Task: estimate the r²SCAN result for GeV4Se4S4 (space group F-43m).
Answer: average QTAIM charge of Ge 1.14 e, average QTAIM charge of V 1.43 e, average QTAIM charge of Se -0.80 e and average QTAIM charge of S -0.91 e

Task: estimate the HSE06 result for hole-type charge carriers in TlErS2 (space group R-3m).
Answer: maximum PF/τ at 300 K 2.9 ×10¹⁰ W/(m K² s), maximum PF/τ at 600 K 8.0 ×10¹⁰ W/(m K² s) and maximum PF/τ at 900 K 14 ×10¹⁰ W/(m K² s)

Q: What does r²SCAN give for Cs3PuNb2O8 (space group P-3m1)?
A: The me* in the ab plane is 6.6 mₑ.

Task: estimate the HSE06 + SOC result for conduction-band electrons in Ba2Sr2P2O (space group I4/mmm).
Answer: Seebeck coefficient at 900 K and a carrier concentration of 1e+18 cm⁻³ -506 uV/K, Seebeck coefficient at 900 K and a carrier concentration of 1e+19 cm⁻³ -311 uV/K and Seebeck coefficient at 900 K and a carrier concentration of 1e+20 cm⁻³ -138 uV/K

Q: What does HSE06 give for the (20-1) surface plane of Cu6Zn3Sn3Se4S8 (space group Cm) (Cu2SeS (out of Cu6Se4S2) termination above Zn3Sn3S6, from the bulk band edges)?
A: The CBM depth below vacuum is 4.75 eV.

Q: What does r²SCAN+rVV10 give for C12H32Br2CuO10 (space group P-1)?
A: The me* at 2° from b is 3.4 mₑ.

Task: estimate the r²SCAN+rVV10 result for Ba2AgO (space group P2_1/c).
Answer: unscreened plasma frequency 2.18 eV, Fermi-surface rms average of vF 3.15 ×10⁵ m/s, bulk resistivity × electron mean free path 35.7 ×10⁻¹⁶ Ω m², ωp,min 0.86 eV, largest intraband plasma frequency 3.12 eV and electrical resistivity times electron mean free path (ρ·λ) for transport along the best axis 17.6 ×10⁻¹⁶ Ω m²

Q: What does r²SCAN+rVV10 give for KMnPuSe3 (space group Cmcm)?
A: The spacing between the uppermost valence band and the next one of like spin is 0.00 eV.

Q: What does r²SCAN give for ScV3B8 (space group P6/mmm)?
A: The lightness in the CIE L*a*b* color space is 78, the a* (CIELAB colour) is 0.00, the yellowness (b*) is 0.00 and the metric chroma C*ab is 0.00.

Task: estimate the HSE06 result for AgCr2S4 (space group C2/m).
Answer: calculated band gap 0.00 eV

Q: What does r²SCAN + SOC give for Nb2Rh2InSb (space group I-42d) (remark: The undoped crystal's own electrons and holes change the coefficient by 10 μV/K or more up to 10¹⁸ per cm³ at 600 K and up to 10¹⁹ at 900 K, and the second set's often at heavier doping and lower temperature too. Those values hang on the gap, and on giving electrons and holes the same relaxation time. HSE06 gives these bands a gap of 0.82 eV)?
A: The undoped electrical conductivity over relaxation time along the a axis at 300 K is 0.00030 ×10¹⁸ per Ω m s, the undoped electrical conductivity over relaxation time along the a axis at 600 K is 0.073 ×10¹⁸ per Ω m s, the undoped electrical conductivity over relaxation time along the a axis at 900 K is 0.61 ×10¹⁸ per Ω m s, the undoped electrical conductivity over relaxation time along the c axis at 300 K is 0.00010 ×10¹⁸ per Ω m s, the undoped electrical conductivity over relaxation time along the c axis at 600 K is 0.031 ×10¹⁸ per Ω m s and the undoped electrical conductivity over relaxation time along the c axis at 900 K is 0.27 ×10¹⁸ per Ω m s.

Measurements on Sc5Ga3 (P63/mcm) find a formation enthalpy of -475.2 kJ/mol, or -0.6156 eV/atom (powder, 298 K, direct synthesis calorimetry).
Task: estimate the r²SCAN+D3 result for Sc5Ga3 (space group P6_3/mcm).
Answer: formation energy per atom -0.60 eV/atom

Task: estimate the HSE06 result for the (010) surface of Sc4CP2 (space group Pbam) (5.2 Å film).
Answer: density of states within about 0.2 eV of the Fermi energy 0.773 states/eV per atom

Q: What does r²SCAN+U give for Eu2VO4 (space group C2/m)?
A: The unscreened plasma frequency is 1.30 eV, the Fermi-surface rms average of vF is 0.85 ×10⁵ m/s, the bulk resistivity × electron mean free path is 30.6 ×10⁻¹⁶ Ω m², the ωp,min is 0.56 eV, the largest intraband plasma frequency is 1.94 eV and the electrical resistivity times electron mean free path (ρ·λ) for transport along the best axis is 15.5 ×10⁻¹⁶ Ω m².

Q: What does r²SCAN give for the Ti3Bi/amorphous ZrO2 interface (remark: a learned potential made the glass)?
A: The work function of the separated electrode is 3.482 eV and the unrelaxed interfacial separation energy per unit area is 2.109 J/m².

Task: estimate the PBEsol result for Fr4K2ICl5 (space group P-3m1) (at 6 GPa).
Answer: hole effective mass mh* harmonically averaged over directions 0.972 mₑ

Task: estimate the r²SCAN+rVV10 result for C11H12O5S (space group P-1).
Answer: Pugh's ratio B/G 2.57, longitudinal wave velocity 3.78 km s⁻¹, shear wave velocity 1.91 km s⁻¹, mean sound speed 2.14 km s⁻¹, θD 304 K and κL,min 0.96 W m-1 K-1

Q: What does HISS give for MoCu (space group Pm-3m)?
A: The density of states within about 0.2 eV of the Fermi energy is 0.756 states/eV per atom and the mean magnitude of the group velocity on the Fermi surface is 5.745 10⁵ m/s.

Task: estimate the r²SCAN+rVV10 result for BaO(100) on a Ba2MgWO6(100) substrate.
Answer: interface separation energy 2.84 J/m², minimum distance across the interface d_min 1.97 Å and interfacial dipole energy -2.25 eV

Task: estimate the PBEsol result for NbIrSn (space group F-43m) (+1.6% biaxial strain in the (001) plane, other dimensions held).
Answer: energy difference ΔE with respect to the unstrained lattice 11.61 meV per atom and average in-plane stress (tensile positive) 6.300 GPa

Task: estimate the r²SCAN result for CdHgZn6Se8 (space group Cm).
Answer: mean atomic volume 24.3 Å³ per atom

Task: estimate the r²SCAN result for the (010) surface plane of CuGa2O(SeO3)3 (space group Pmna) (half a layer of O termination above Se, Ga, 2 O, half a layer of O and O, from the bulk band edges).
Answer: CBM depth below vacuum 5.07 eV

Task: estimate the r²SCAN shifted to the HSE06 gap result for CsCaYF6 (space group Imma).
Answer: long-wavelength index of refraction 1.40, electronic dielectric constant 1.95, real refractive index (589 nm) 1.40, birefringence in the long-wavelength limit 0.012, optical anisotropy Δn (589 nm) 0.012 and Abbe coefficient 87

Q: What does r²SCAN give for La2Rh5C3 (space group P4/mbm)?
A: The calculated band gap is 0.00 eV.

Task: estimate the r²SCAN+rVV10 result for CsRbAuSb (space group P2_1/m).
Answer: dNN(Au–Sb) 2.65 Å, dNN(Rb–Au) 3.63 Å and dNN(Cs–Au) 3.68 Å

Task: estimate the r²SCAN result for Rh3Al16 (space group Ccce).
Answer: elastic constant C11 193 GPa, elastic constant C12 61.0 GPa, elastic constant C13 47.5 GPa, elastic constant C22 281 GPa, elastic constant C23 61.8 GPa and elastic constant C33 195 GPa

Q: What does r²SCAN+U give for Li6Co2O7 (space group P-1)?
A: The largest sphere-integrated spin magnetisation is 0.97 Bohr magnetons.

Q: What does r²SCAN give for Ag2C2O5 (space group P1)?
A: The hole mass 6° off [1−10] is 1.7 mₑ, the hole mass 28° off [110] is 3.1 mₑ and the mh at 12° to the (001) plane normal is 18 mₑ.

Task: estimate the r²SCAN result for Sr2Bi2O2Se3 (space group C2/m).
Answer: Vzz(Sr) 5.42 ×10²¹ V/m², ηQ(Sr) 0.52, absolute value of the nuclear quadrupole coupling constant of strontium 40.0 MHz, highest-frequency Sr NQR line 6.52 MHz, Vzz(Bi) -34.8 ×10²¹ V/m² and ηQ(Bi) 0.11

Q: What does r²SCAN+rVV10 give for amorphous 64SiO2–36Li2O (mol%) (remark: a learned potential made the glass)?
A: The material density is 2.33 g/cc.

Task: estimate the r²SCAN result for LaEuIr2B2N2 (space group P4mm).
Answer: small-sphere absorption in water over the 400–700 nm range 20 μm²/μm³ and small-sphere absorption in water over the 700–1350 nm range 7.6 μm²/μm³

Q: What does r²SCAN+rVV10 give for SrSn2As2(0001) on a tetragonal MoO2(101) substrate?
A: The interface separation energy is 0.743 J/m² and the minimum distance across the interface d_min is 2.46 Å.